MnGeAs2 (I-42d)
functional: AM05
a-axis length: 5.743 angstrom
lattice parameter c: 10.946 angstrom

rhodium silicide (No. 14)
functional: DFT-LDA
a-axis length: 4.539 angstrom
unit cell dimension b: 4.538 angstrom
lattice parameter c: 5.508 angstrom
β angle: 115.85 °
expt.: a = 4.588, b = 4.568, c = 5.535 Å (on the paper's own axes)

Co₇Ta₆ (No. 166), Zn on the Co site (6-fold site), 1 in every 28 substituted
functional: r2SCAN meta-GGA
a-axis length: 4.842 angstrom
lattice parameter c: 25.85 angstrom
mean distance between the dopant and its 6 nearest neighbours: 2.445 angstrom
lattice volume change on a per-atom basis: 0.389 %

C15 LuRh2 (Fd-3m)
functional: B3LYP
a-axis length: 7.506 angstrom
expt.: a = 7.412 Å (C15 Cu2Mg type)

Hf₂B₃ (No. 63)
functional: r2SCAN meta-GGA
a-axis length: 3.473 angstrom
unit cell dimension b: 20.09 angstrom
lattice parameter c: 3.166 angstrom
volumetric mass density: 11.71 g/cm³
nearest-neighbor distance averaged over all atoms: 2.098 angstrom

GaCr₈Ta₃ (No. 156), Mo on the Cr site (site 2 of 4), 1 in every 24 substituted
functional: r2SCAN meta-GGA
a-axis length: 4.843 angstrom
lattice parameter c: 7.986 angstrom
mean distance between the dopant and its 6 nearest neighbours: 2.497 angstrom
lattice volume change on a per-atom basis: 1.084 %

Hg₂Cd₂SeTe₃ (No. 115), Zn on the Hg site, 1 in every 8 substituted
functional: r2SCAN meta-GGA
a-axis length: 4.557 angstrom
lattice parameter c: 12.79 angstrom
mean distance between the dopant and its 4 nearest neighbours: 2.668 angstrom
lattice volume change on a per-atom basis: -1.378 %

Li7TaO6 (R3)
functional: r2SCAN meta-GGA
a-axis length: 5.516 angstrom
lattice parameter c: 14.57 angstrom
volumetric mass density: 4.222 g/cm³
nearest-neighbor distance averaged over all atoms: 1.916 angstrom
shortest center-to-vertex distance in the Ta coordination polyhedron: 1.985 angstrom
longest center-to-vertex distance in the Ta coordination polyhedron: 2.028 angstrom

LaRhGa (P-62m)
functional: DFT (PBEsol)
a-axis length: 7.072 angstrom
lattice parameter c: 4.164 angstrom
volumetric mass density: 8.606 g/cm³
nearest-neighbor distance averaged over all atoms: 2.784 angstrom

Al2C (P63/mmc)
functional: r2SCAN+D3(BJ)
a-axis length: 3.108 angstrom
lattice parameter c: 9.294 angstrom
volumetric mass density: 2.818 g/cm³
nearest-neighbor distance averaged over all atoms: 2.065 angstrom

SnTa₂Se₄ (No. 44), +3.6% biaxial strain parallel to (100)
functional: r2SCAN meta-GGA
a-axis length: 3.422 angstrom
unit cell dimension b: 16.58 angstrom
lattice parameter c: 6.287 angstrom
volumetric mass density: 7.415 g/cm³
nearest-neighbor distance averaged over all atoms: 2.643 angstrom
shortest center-to-vertex distance in the Sn coordination polyhedron: 2.899 angstrom

AlPd₆Hf (No. 38)
functional: r2SCAN meta-GGA
a-axis length: 7.827 angstrom
unit cell dimension b: 5.573 angstrom
lattice parameter c: 16.70 angstrom
volumetric mass density: 11.54 g/cm³
nearest-neighbor distance averaged over all atoms: 2.738 angstrom

RuCo3GeSi3 (R3)
functional: DFT (PBEsol)
a-axis length: 6.353 angstrom
lattice parameter c: 7.932 angstrom
volumetric mass density: 7.810 g/cm³
nearest-neighbor distance averaged over all atoms: 2.330 angstrom

chalcopyrite silver indium telluride
functional: r2SCAN meta-GGA
remark: doubtful: the k-mesh, or the interpolation on it, may be too coarse
a-axis length: 6.554 angstrom
lattice parameter c: 12.73 angstrom
expt.: a = 6.42, c = 12.59 Å (chalcopyrite, 298 K)

Si₇C (No. 115), under 5 GPa pressure
functional: r2SCAN meta-GGA
a-axis length: 3.598 angstrom
lattice parameter c: 10.29 angstrom
volumetric mass density: 2.600 g/cm³
nearest-neighbor distance averaged over all atoms: 2.185 angstrom
shortest center-to-vertex distance in the C coordination polyhedron: 2.041 angstrom
longest center-to-vertex distance in the C coordination polyhedron: 2.041 angstrom

BaPd5Ga2 (Immm), Au substituting for Pd (9-fold site), 1 in 20
functional: r2SCAN meta-GGA
a-axis length: 4.047 angstrom
unit cell dimension b: 7.149 angstrom
lattice parameter c: 10.32 angstrom
mean distance between the dopant and its 9 nearest neighbours: 2.836 angstrom
lattice volume change on a per-atom basis: 0.647 %

CoRh₂Mo (No. 25)
functional: DFT (PBEsol)
a-axis length: 3.747 angstrom
unit cell dimension b: 3.728 angstrom
lattice parameter c: 7.450 angstrom
volumetric mass density: 11.51 g/cm³
nearest-neighbor distance averaged over all atoms: 2.603 angstrom
average distance between Rh and its 12 nearest neighbours: 2.650 angstrom

TiS2, Bi substituting for S in a sheet, 1 in 24
functional: r2SCAN meta-GGA
a-axis length: 3.414 angstrom
vertical distance between the top and bottom atoms: 3.642 angstrom
ΔA_atom/A_atom: -0.559 %

aluminate sodalite WAl₆Ca₄O₁₆ (No. 217)
functional: vdW-DF2
a-axis length: 9.507 angstrom
expt.: a = 9.29 Å (diffraction)

Sn₂CdPbTe₄ (No. 2)
functional: r2SCAN meta-GGA
remark: doubtful: the cell's symmetry or starting geometry may have kept it from a lower structure
a-axis length: 4.498 angstrom
unit cell dimension b: 7.722 angstrom
lattice parameter c: 7.795 angstrom

PdPtCo₂Si₂ (No. 99), Fe on the Co site, dopant: Fe, 25%
functional: r2SCAN meta-GGA
a-axis length: 3.538 angstrom
lattice parameter c: 6.117 angstrom
mean distance between the dopant and its 12 nearest neighbours: 2.569 angstrom
lattice volume change on a per-atom basis: 1.632 %

keatite (silica)
functional: r2SCAN meta-GGA
a-axis length: 7.517 angstrom
expt.: a = 7.456, c = 8.604 Å (keatite, tetragonal)

BaSi6N8O (Imm2), at 9 GPa
functional: r2SCAN meta-GGA
a-axis length: 7.964 angstrom
unit cell dimension b: 9.608 angstrom
lattice parameter c: 4.761 angstrom
volumetric mass density: 3.955 g/cm³
nearest-neighbor distance averaged over all atoms: 1.733 angstrom
shortest center-to-vertex distance in the Ba coordination polyhedron: 2.778 angstrom
expt.: BaSi6N8O (Imm2): a = 8.105, b = 9.678, c = 4.837 Å (single crystal, single-crystal X-ray diffraction, on the paper's own axes)

Cu₂PbO₂ (No. 15)
functional: r2SCAN+rVV10
a-axis length: 8.066 angstrom
unit cell dimension b: 8.228 angstrom
lattice parameter c: 6.022 angstrom
β angle: 132.93 °
expt.: a = 8.223, b = 8.289, c = 6.015 Å (diffraction, on the paper's own axes)

ZrSrN₂ (No. 122), under 1.5 GPa pressure
functional: HSE06 hybrid DFT
a-axis length: 5.804 angstrom
lattice parameter c: 8.289 angstrom
volumetric mass density: 4.921 g/cm³
nearest-neighbor distance averaged over all atoms: 2.194 angstrom
shortest center-to-vertex distance in the Sr coordination polyhedron: 2.572 angstrom
longest center-to-vertex distance in the Sr coordination polyhedron: 2.572 angstrom

SrMgSi (Pnma)
functional: HSE06 hybrid DFT
a-axis length: 7.803 angstrom
unit cell dimension b: 4.587 angstrom
lattice parameter c: 8.466 angstrom
volumetric mass density: 3.069 g/cm³
nearest-neighbor distance averaged over all atoms: 2.937 angstrom
shortest center-to-vertex distance in the Mg coordination polyhedron: 2.784 angstrom

rocksalt nickel oxide
functional: r2SCANh
a-axis length: 4.162 angstrom
expt.: a = 4.177 Å (rock-salt)

Ga4AlN5 (I-4)
functional: r2SCAN meta-GGA
a-axis length: 7.070 angstrom
lattice parameter c: 4.472 angstrom
volumetric mass density: 5.585 g/cm³
nearest-neighbor distance averaged over all atoms: 1.916 angstrom
average distance between N and its 4 nearest neighbours: 1.937 angstrom

Ir₃Nb (No. 194)
functional: r2SCAN meta-GGA
a-axis length: 5.550 angstrom
lattice parameter c: 4.461 angstrom
volumetric mass density: 18.69 g/cm³
nearest-neighbor distance averaged over all atoms: 2.739 angstrom
average distance between Nb and its 12 nearest neighbours: 2.768 angstrom
expt.: Ir3Nb (L12, Pm-3m): density = 18.8 g/cm³

BaSeS (No. 63)
functional: HSE06+D3
a-axis length: 4.350 angstrom
unit cell dimension b: 19.33 angstrom
lattice parameter c: 4.343 angstrom
volumetric mass density: 4.518 g/cm³
nearest-neighbor distance averaged over all atoms: 2.571 angstrom

orthorhombic perovskite lead zirconate (No. 55), Ga on the Pb site (8-fold site), 1 in every 8 substituted
functional: HSE06 hybrid DFT
a-axis length: 5.901 angstrom
unit cell dimension b: 11.77 angstrom
lattice parameter c: 8.196 angstrom
mean distance between the dopant and its 8 nearest neighbours: 2.649 angstrom
lattice volume change on a per-atom basis: -0.661 %

SrHI₃O₉ (No. 14)
functional: HSE06 hybrid DFT
a-axis length: 7.119 angstrom
unit cell dimension b: 16.345 angstrom
lattice parameter c: 7.451 angstrom
β angle: 92.61 °